Calculated properties

1. TiLi4S4 [I-42m, No. 121]: WC C13 16.89 GPa, C33 27.17 GPa, C44 8.85 GPa, ν (Hill average) 0.294, v_L (polycrystal) 4.738 km/s, aggregate shear-wave velocity V_S 2.559 km/s
2. LaKI4 [P4/mmm, No. 123]: LDA+SOC C13 10.49 GPa, C33 33.81 GPa, C44 4.99 GPa, ν (Hill average) 0.325, v_L (polycrystal) 2.759 km/s, aggregate shear-wave velocity V_S 1.404 km/s
3. SrCO3 [R3m]: DFT (PBEsol) C13 31.81 GPa, C33 52.96 GPa, C44 22.52 GPa, ν (Hill average) 0.262, v_L (polycrystal) 5.039 km/s, aggregate shear-wave velocity V_S 2.861 km/s; vs measured: SrCO3 (Pnma): longitudinal speed of sound 5.3 km/s (isotropic average from Brillouin elastic constants), transverse speed of sound 2.8 km/s (isotropic average from Brillouin elastic constants)
4. Ga2Al2ScN5 [R3m, No. 160]: DFT (PBEsol) C13 89.69 GPa, C33 375.3 GPa, C44 37.23 GPa, ν (Hill average) 0.328, v_L (polycrystal) 7.859 km/s, aggregate shear-wave velocity V_S 3.975 km/s
5. Ir4MnGe6 [I-42m, No. 121], keeping the MnCo4Ge6 lattice: r2SCAN meta-GGA C13 280.8 GPa, C33 517.8 GPa, C44 98.10 GPa, maximum spin magnetic moment on a single atom 4.274 Bohr magnetons, ν (Hill average) 0.381, v_L (polycrystal) 6.111 km/s
6. Al2Ga2InP5 [I-4m2, No. 119]: r2SCAN meta-GGA C13 62.28 GPa, C33 131.1 GPa, C44 63.23 GPa, ν (Hill average) 0.256, Vickers hardness H_V from an empirical formula 7.482 GPa, v_L (polycrystal) 6.480 km/s